Computed values

chromium thiophosphate (C2/m) was studied in r2SCAN+rVV10 shifted to the HSE06 gap, where its refractive index at long wavelengths equals 2.59, its electronic permittivity equals 6.73, its refractive index at 589 nm equals 2.83, its birefringence at long wavelengths equals 0.373, its birefringence at 589 nm equals 0.507 and its onset of direct absorption at 1 per μm equals 2.66 eV.

Within DFT-PBEsol, NaMoF6 (Fm-3m) is found to have a volume of 18.2 Å³/atom. When NaMoF6 (Fm-3m) is measured, the volume is 17.19 Å³/atom (diffraction).

Within hybrid DFT (HSE06), V_Ge in Ba2GaGeN (P21/m) (remark: further charges may be stable) is found to have a transition level above valence band (+2/+1) of 0.34 eV, a transition level below conduction band (+2/+1) of 0.04 eV, a transition level above valence band (+1/0) of 0.38 eV and a transition level below conduction band (+1/0) of 0.00 eV.

Ca3OTe2 (C2/c) was studied in r2SCAN+rVV10, where its computed least direct gap equals 2.73 eV and its computed band gap with spin-orbit coupling equals 2.51 eV.

Within DFT (r2SCAN), Y2NiIrSi4 (Amm2) is found to have a field gradient Vzz (Ni) of 0.52 ×10²¹ V/m², a quadrupole coupling size (Ni) of 2.04 MHz and a highest NQR line (Ni) of 1.03 MHz.

RbAgH3 (I4/mmm) (on the lattice of KAgH3) was studied in PET-OMat-S (machine-learned potential), where its lowest optical phonon at the zone centre (negative if imaginary) equals 77.62 cm⁻¹.

Within r2SCAN+rVV10, TaOBr2 (C2/m) is found to have a mean Bader basin volume (Ta) of 12.1 Å³, a mean Bader basin volume (O) of 14.3 Å³ and a mean Bader basin volume (Br) of 32.0 Å³.

sodium hexahydroxostannate (R-3) was studied in DFT (r2SCAN), where its magnetic moment equals 0.00 μB/atom.

A two-dimensional (2D) nanosheet of ordered HfSe1.25Te0.75 (Pm) (2 ML) was studied in r2SCAN+D3(BJ), where its mean distance to the nearest neighbour equals 2.718 Å, its height between the outermost atoms equals 10.21 Å and its mean spacing of the layers equals 6.538 Å.

Within DFT (r2SCAN), PrAlGe (I41md) is found to have a shear modulus of 56 GPa and a Young's modulus of 137 GPa.

F-43m GaAs(111)B on P4/nmm LaOF(101), fit 2 was studied in r2SCAN+rVV10, where its work of separation equals 0.903 J/m², its shortest distance across equals 1.81 Å and its interface dipole equals 1.09 eV.

Within DFT (r2SCAN), MnAgAuZn (F-43m) is found to have a states at the Fermi level of 0.35 per eV per atom.